First-principles data

At the DFT-r2SCAN level, LaSc2S3 in P-3m1 shows a resistivity at 300 K of 28 μΩ cm.
At the PBEsol with spin–orbit coupling level, Mo2RhPt in Pmm2 shows a resistivity at 300 K of 11 μΩ cm.
According to DFT-r2SCAN, Ti2Ir2NiCuAl2 in P-4m2 has a resistivity at 300 K of 58 μΩ cm.
At the DFT-PBEsol level, Ta2NbIn in P4/mmm (on the lattice of Zr2NbIn) shows a resistivity at 300 K of 44 μΩ cm.
According to DFT-PBEsol, PdGa in P2_13 (in the PdAl lattice) has a resistivity at 300 K of 13 μΩ cm.
At the DFT-PBEsol level, CoPtAl2 in Pmc2_1 shows a resistivity at 300 K of 19 μΩ cm.
According to DFT-r2SCAN, RuSi in Immm has a resistivity at 300 K of 20 μΩ cm.
At the DFT-r2SCAN level, LaRu2P2 in I4/mmm shows a resistivity at 300 K of 44 μΩ cm. Experimentally, it has a resistivity of 110 μΩ cm (in the basal plane, 300 K, as recorded in the Material Properties Open Database).
According to DFT-r2SCAN, Zr2GaGe3 in Amm2 has a resistivity at 300 K of 21 μΩ cm.
According to PBEsol with spin–orbit coupling, Sb2Te in Cmcm has a resistivity at 300 K of 21 μΩ cm.
According to DFT-r2SCAN, Ti2Ni-type Mg2Pd has a resistivity at 300 K of 17 μΩ cm.
According to DFT-PBEsol, Y4NS3 in Cmmm has a resistivity at 300 K of 30 μΩ cm.
At the PBEsol with spin–orbit coupling level, MgPtZn2 in I4/mmm shows a resistivity at 300 K of 8 μΩ cm.
According to DFT-r2SCAN, Ta3Al2C in P4132 has a resistivity at 300 K of 70 μΩ cm.
According to DFT-r2SCAN, Zr2TaC3 in C2/m has a resistivity at 300 K of 18 μΩ cm.
According to DFT-r2SCAN, HfNbCu2Si4 in P4mm has a resistivity at 300 K of 20 μΩ cm.
At the PBEsol with spin–orbit coupling level, IrAl4Ge in I4_1/amd shows a resistivity at 300 K of 18 μΩ cm.
At the DFT-r2SCAN level, A15 Mo3Os in Pm-3n shows a resistivity at 300 K of 65 μΩ cm.
At the DFT-r2SCAN level, W3NbC4 in Amm2 shows a resistivity at 300 K of 17 μΩ cm.
At the DFT-r2SCAN level, Nb4C3O2 in R-3m shows a resistivity at 300 K of 143 μΩ cm.
At the DFT-r2SCAN level, MgZnGa2 in P4/mmm shows a resistivity at 300 K of 7 μΩ cm.